1. AgMn$_3$CrSe$_5$ (R3m, #160): r2SCAN magnetic moment 0.00 μ_B/atom
2. Mn$_4$CoSb$_4$ (P-6m2, #187): r2SCAN calculated density 7.14 g cm⁻³, signed distance to the hull of all other phases (positive above) 50 meV per atom, crystal binding energy relative to isolated atoms 3.26 eV atom⁻¹, D(E$_F$) 0.35 per eV per atom
3. Sc$_3$CrC$_4$ (Immm, #71): PBEsol E$_f$ -0.49 eV atom⁻¹
4. nickeline (NiAs) (P63/mmc): PBEsol a-axis lattice constant 3.599 Å, unit-cell parameter c 4.942 Å, calculated density 8.004 g cm⁻³, mean distance to the closest neighbouring atom 2.418 Å, minimum distance from Ni to its nearest neighbors 2.418 Å, longest Ni bond length in the first coordination shell 2.471 Å; vs experiment: a = 3.618, c = 5.034 Å (niccolite, 298 K, X-ray diffraction), density 7.77 g/cm³ (NiAs type, X-ray density)
5. zinc-blende CdS (F-43m), +1.5% biaxial strain in the (001) plane: PET-OMAD-S (machine-learned potential) (remark: doubtful) directionally averaged lattice thermal conductivity κ$_L$ at 300 K 17.94 W/(m K), lattice thermal conductivity perpendicular to the c axis at 300 K 18.37 W/(m K), c-axis lattice thermal conductivity at 300 K 17.08 W/(m K), average κ$_L$ at 300 K (isotopically pure) 18.94 W/(m K); vs experiment: unstrained CdS (greenockite, P63mc): thermal conductivity 14 W/(m K) (in the basal plane), thermal conductivity 16 W/(m K) (along c); unstrained CdS (phase not stated): thermal conductivity 0.16 W/(cm K) (300 K, lattice part)
6. NaFe$_3$Pd$_4$ (Pmmm, #47): r2SCAN calculated density 8.72 g cm⁻³, signed distance to the hull of all other phases (positive above) 84 meV per atom, crystal binding energy relative to isolated atoms 3.98 eV atom⁻¹, D(E$_F$) 0.65 per eV per atom
7. Cs$_3$CuO$_3$ (C2/m, #12): r2SCAN+rVV10 magnetic moment 0.00 μ_B/atom
8. CdZn$_2$Te$_3$ (I-4m2, #119): r2SCAN calculated minimum vertical band gap 1.582 eV
9. CaMn$_2$O$_4$ (P2$_1$/m, #11): r2SCAN+U+rVV10 calculated E$_g$^dir 2.09 eV
10. LaBN$_2$ (Cmc2$_1$, #36): r2SCAN volume per atom 13.4 A^3/atom; vs experiment: LaBN2 (P-1): volume 12.64 Å³/atom (diffraction)
11. PtCu$_2$ (Fd-3m, #227): PBEsol polycrystalline Poisson's ratio ν (Hill average) 0.351, longitudinal sound velocity v$_l$ (polycrystalline) 4.580 km/s, polycrystalline transverse sound velocity 2.197 km/s, Debye temperature from elastic wave velocities 317.3 K
12. hexagonal SrNiO3 (P63/mmc): r2SCAN+U magnetic moment 0.00 μ_B/atom
13. Zn2NiCo2Se5 (P-4m2): r2SCAN calculated density 5.42 g cm⁻³, signed distance to the hull of all other phases (positive above) 50 meV per atom, crystal binding energy relative to isolated atoms 3.45 eV atom⁻¹, D(E$_F$) 0.15 per eV per atom
14. TiOF (P2$_1$/m, #11): r2SCAN+rVV10 calculated density 4.07 g cm⁻³, signed distance to the hull of all other phases (positive above) 94 meV per atom, crystal binding energy relative to isolated atoms 6.22 eV atom⁻¹; vs experiment: TiOF (rutile, P42/mnm): density 4.22 g/cm³ (X-ray density, X-ray cell)
15. Nb$_3$PdH$_3$ (P4/mmm, #123): r2SCAN magnetic moment 0.00 μ_B/atom
16. LiClO$_4$ (R-3, #148): r2SCAN+rVV10 layer exfoliation energy 9.2 meV/Å²
17. LuZn$_2$ (Imma, #74): r2SCAN+rVV10 calculated density 9.28 g cm⁻³, signed distance to the hull of all other phases (positive above) -42 meV per atom, crystal binding energy relative to isolated atoms 3.07 eV atom⁻¹, D(E$_F$) 0.44 per eV per atom
18. MgBe$_2$N$_2$ (Fddd, #70): PBE calculated density 2.93 g cm⁻³, signed distance to the hull of all other phases (positive above) 103 meV per atom, crystal binding energy relative to isolated atoms 4.83 eV atom⁻¹
19. K2CuAs (Cmcm): HSE06 magnetic moment 0.00 μ_B/atom
20. CuFe(CN)2 (R3m): r2SCAN calculated density 3.60 g cm⁻³, signed distance to the hull of all other phases (positive above) 513 meV per atom, crystal binding energy relative to isolated atoms 5.10 eV atom⁻¹, D(E$_F$) 0.23 per eV per atom
21. ZrTe3 (P21/m), wavelength: 633, thickness: 10: r2SCAN CIELAB chroma 5, solar absorptance of a flat surface 56 %, VLT of a 10 nm film 48 %, width of the hyperbolic energy window 0.36 eV
22. ordered In$_{0.5}$Al$_{0.5}$P (P-4m2, #115), +2.4% biaxial strain in (100), no Poisson relaxation: GLLB-SC calculated minimum vertical band gap 2.531 eV; vs experiment: In0.5Al0.5P (alloy, F-43m): smallest direct gap 2.69 eV (film, 5 K)
23. delafossite AgInO$_2$, (01-12) surface: r2SCAN+rVV10 surface semilocal IP 5.63 eV, surface EA (semi-local DFT) 4.99 eV
24. α-Cu$_2$V$_2$O$_7$: r2SCAN+U magnetic moment 0.00 μ_B/atom
25. Sr2Mn3O8 (C2/m): r2SCAN+U signed distance to the hull of all other phases (positive above) 9 meV per atom
26. anti-CdI2-type Ag$_2$F: r2SCAN density of states within about 0.2 eV of the Fermi energy 0.112 states/eV per atom, Drude plasma energy ħω_p averaged over directions 4.782 eV, intraband plasma energy for polarisation parallel to the basal plane 5.631 eV, Drude plasma energy ħω_p along the c axis 2.277 eV, direction-averaged ρλ 23.48 10⁻¹⁶ Ω m², basal-plane resistivity scaling figure of merit (ρ$_{0λ}$) 16.98 10⁻¹⁶ Ω m²
27. LiZnAs (F-43m, #216), lattice fixed to that of LiZnP: GW (G₀W₀@PBE) calculated minimum vertical band gap 2.116 eV; vs experiment: unstrained LiZnAs (F-43m): band gap 1.51 eV
28. BiSbI$_2$ (C2/m, #12): r2SCAN+rVV10 calculated E$_g$ 0.96 eV
29. ScAg$_2$ (I4/mmm, #139): r2SCAN e-ph-limited resistivity at 300 K, minimised over current direction 8.99 μΩ·cm, ρ$_{max}$/ρ$_{min}$ over crystal directions 1.10, phonon-limited resistivity at 77 K from the Ziman formula (r2SCAN) 1.57 μΩ·cm, phonon-limited temperature coefficient of resistivity α (r2SCAN, 300 K) 0.36 % per K, τ$_{Drude}$ (300 K, r2SCAN) 26.9 fs, Drude plasma frequency calculated with r2SCAN 4.43 eV
30. ordered Sr$_{0.5}$Ca$_{0.5}$MnP$_2$ (Amm2, #38): r2SCAN calculated density 3.64 g cm⁻³, crystal binding energy relative to isolated atoms 3.93 eV atom⁻¹
31. K$_3$NbS$_4$ (I-43m, #217): HSE06 calculated E$_g$^dir 3.12 eV
32. α-Ti, substitutional Hf, biaxial ε$_∥$ = +1.6% on (0001), doping level 1/36: WC (remark: doubtful: it includes the strain energy of another functional's geometry) energy of substitution 0.10 eV